DFT results

formula; space group; system; theory; remark; result; experiment
ScMnGe2; Pbam; -; r2SCAN; -; "C44 68.8 GPa; C55 78.0 GPa; C66 68.2 GPa"; -
Zn2MnBr8; C2/m; -; r²SCAN+U+rVV10 shifted to the HSE06 gap; -; "principal index of refraction at λ = 589 nm with vibration direction 35° from c 0.68; index of refraction along b at a wavelength of 589 nm 0.47; n (λ = 589 nm, E at 34° to a) 2.15"; -
FeUCl6; C2/m; -; r²SCAN+U+rVV10; -; "principal EFG component Vzz at the Fe site 19.5 ×10²¹ V/m²; η of the EFG at Fe 0.15"; -
ottemannite S₃Sn₂; -; -; r2SCAN; -; cohesion energy 3.57 eV atom⁻¹; -
cubic boron arsenide; -; copper at the boron position, 1/27 substitution; PBEsol; -; "calculated max. energy gap near EF 0.563 eV; calculated electronic gap between occupied and empty levels 0.000 eV"; undoped BAs (F-43m): band gap = 1.8 eV (approximate value)
BiCuO₂; R-3m; -; r2SCAN; -; θD from elastic constants 218.2 K; -
(001) Nb₄Ta surface; I4/m; 9.8 Å thick film; PBEsol; -; electron work function 3.7 eV; -
Bi₃FO₄; P2/c; -; r2SCAN; -; "effective mass mn* for electrons 28° away from [101] 0.39 m0; electron effective mass along [010] 0.51 m0; effective mass of electrons in the [10−1] direction 0.69 m0"; -
palmierite-type O₈Sr₃V₂; -; -; r²SCAN+rVV10; -; total magnetic moment per atom 0.0 μ_B/atom; -
Cu₂S₄SnZn; I-4; +3.6% isotropic strain within the (001) plane; PBEsol; -; cell volume per atom 20 Å³ per atom; unstrained Cu2S4SnZn (I-4): volume = 20.02 Å³/atom (293 K, diffraction)
Sr3Pd2Sb3; Cmcm; -; r²SCAN+rVV10; -; "Sr 4d PDOS at EF (states/eV/Sr atom) 0.18; Pd 4d PDOS at EF (states/eV/Pd atom) 0.24; Sb 5s PDOS at EF (states/eV/Sb atom) 0.019; Sb 5p PDOS at EF (states/eV/Sb atom) 0.34"; -
Ti2Rh2CoCuAl2; P-4m2; -; LDA; -; "elastic stiffness c13 183.7 GPa; elastic stiffness c33 238.4 GPa; elastic stiffness c44 108.2 GPa; largest local magnetic moment (spin contribution) 0.692 μ_B; magnetocrystalline anisotropy energy (positive for an easy axis) -0.001 meV/atom; Ku -0.018 MJ/m³"; -
GaLa₅Ni₂; I4/mcm; -; r2SCAN; -; "CIELAB lightness 83; CIELAB a* -1; CIE b* 1; chroma C* 2"; -
MoZn2; R-3m; -; r2SCAN; -; "density of states N(E) averaged over approximately EF ± 0.2 eV 0.498 states/eV per atom; avg. Fermi velocity vF 5.128 10⁵ m/s; Drude plasma energy ħω_p averaged over directions 5.190 eV; basal-plane Drude plasma energy ħω_p 5.525 eV; Drude ħω_p (c-axis component) 4.445 eV; (ρλ)_avg over directions 10.52 10⁻¹⁶ Ω m²"; -
La₄PS₃; Pm-3m; -; r²SCAN+rVV10; -; "minimum La–P interatomic distance 2.96 angstrom; minimum La–S interatomic distance 2.96 angstrom"; -
PRuSe; P2₁/c; free holes; r²SCAN + spin-orbit coupling; The undoped crystal's own electrons and holes change the coefficient by 10 μV/K or more up to 10¹⁹ per cm³ at 600 K and up to 10²⁰ at 900 K, and the second set's often at heavier doping and lower temperature too. Those values hang on the gap, and on giving electrons and holes the same relaxation time. r2SCAN usually makes a gap too narrow. HSE06 gives these bands a gap of 0.81 eV; "thermoelectric power at 600 K and a carrier density of 1e+18 cm⁻³ 151 μV/K; thermoelectric power at 600 K and a carrier density of 1e+19 cm⁻³ 300 μV/K; thermoelectric power at 600 K and a carrier density of 1e+20 cm⁻³ 188 μV/K; thermoelectric power at 600 K and a carrier density of 1e+21 cm⁻³ 80 μV/K"; -